| Formula | Space group | Case | experiment | Theory | Remark | Result |
|---|---|---|---|---|---|---|
| BaHgZn2 | R3m | on the lattice of BaMgZn2 | - | hybrid DFT (HSE06) | - | near-Fermi-level density of states (DOS, window half-width ≈ 0.2 eV) 0.640 states/eV per atom; ⟨v_F⟩ 5.058 10⁵ m/s |
| K4Pa3UN8 | No. 166 | - | - | hybrid DFT (HSE06) | - | theoretical VBM–CBM gap 3.06 eV |
| CeSCl | No. 61 | - | - | r²SCAN+rVV10 | - | effective hole mass parallel to a 4.3 m_e; hole eff. mass (c direction) 12 m_e; hole effective mass along the b axis 20 m_e |
| Sc2N | No. 186 | biaxially strained by +1.2% in the (11-20) plane | - | PET-MAD-S 1.6 (machine-learned potential) | - | mean atomic volume 16.2 Å^3/atom |
| Re2O3(PO4)2 | No. 62 | - | - | DFT (r2SCAN) | - | 5d-projected electron count per Re site in the occupied bands 4.1; rhenium 5d band centre (filled states only, valence band top at zero) -6.30 eV; 3p-projected electron count per P site in the occupied bands 1.0; phosphorus 3p band centre (filled states only, valence band top at zero) -7.49 eV; 2p-projected electron count per O site in the occupied bands 4.9; oxygen 2p band centre (filled states only, valence band top at zero) -5.26 eV |
| HfZr5N6 | No. 12 | (10-1) surface, top layer HfZr5N6, then HfZr5N6 | - | DFT (r2SCAN) | - | tensile surface stress τ averaged over in-plane directions 4.1 N/m |
| Cu3Lu deposited on a-ZrO2 | - | - | - | DFT (r2SCAN) | a learned potential made the glass; this method failed a lab check: effective work function on HfO₂ | Φ_m,eff 3.724 eV |
| SrSc2Se4 | No. 62 | - | - | r²SCAN+rVV10 | - | elastic stiffness constant C11 110 GPa; elastic stiffness constant C12 34.3 GPa; elastic stiffness constant C13 41.7 GPa; elastic stiffness constant C22 120 GPa; elastic stiffness constant C23 43.9 GPa; elastic stiffness constant C33 118 GPa |
| 1T-tantalum diselenide | - | - | TaSe2 (P63/mmc): volume = 21.58 Å³/atom (diffraction) | DFT (LDA) | - | mean atomic volume 20.3 Å^3/atom |
| AcTiAsO2 | No. 63 | - | - | DFT (r2SCAN) | - | zz component of the Ac electric-field-gradient tensor in its principal axis system 22.5 ×10²¹ V/m²; Ac quadrupolar asymmetry parameter η_Q 0.83; zz component of the Ti electric-field-gradient tensor in its principal axis system -15.7 ×10²¹ V/m²; Ti quadrupolar asymmetry parameter η_Q 0.01; unsigned quadrupole coupling constant (QCC) of Ti 93.5 MHz; highest zero-field quadrupole resonance frequency of the Ti nuclei 20.0 MHz |
| ordered Ba0.2Sr0.8Mg | No. 123 | - | - | DFT (r2SCAN) | - | 5p-projected electron count per Ba site in the occupied bands 6.0; centroid of the occupied Ba 5p PDOS (E_F = 0) -14.21 eV |
| Cmcm Nb2B3(111) on Fm-3m Cu(100), fit 2 | - | - | - | r²SCAN+rVV10 | - | ideal work of separation (W_sep) 3.35 J m-2; shortest distance across the interface 2.02 Å; contact potential difference (CPD) -0.315 eV |
| cubic Pd(111) covered by rhombohedral Zr3O(0001) | - | - | - | r²SCAN+rVV10 | - | ideal work of separation (W_sep) 5.49 J m-2; shortest distance across the interface 2.50 Å; contact potential difference (CPD) -0.90 eV |
| Y2AsS | No. 166 | - | - | DFT (r2SCAN) | - | zz component of the S electric-field-gradient tensor in its principal axis system -1.22 ×10²¹ V/m²; S quadrupolar asymmetry parameter η_Q 0.00; unsigned quadrupole coupling constant (QCC) of S 2.06 MHz; highest zero-field quadrupole resonance frequency of the S nuclei 1.03 MHz |
| RhIrIn4 | No. 123 | - | - | DFT (r2SCAN) | - | G-modulus 49.6 GPa; Young modulus 130 GPa; Poisson ratio 0.31; volumetric mass density 9.82 g/cm^3; incompressibility K 114 GPa; A^U 0.80 |
| Y3Rh2In4 | No. 174 | - | - | DFT (r2SCAN) | - | R at λ = 450 nm 49 %; R at λ = 550 nm 51 %; R at λ = 633 nm 52 %; R at λ = 650 nm 52 % |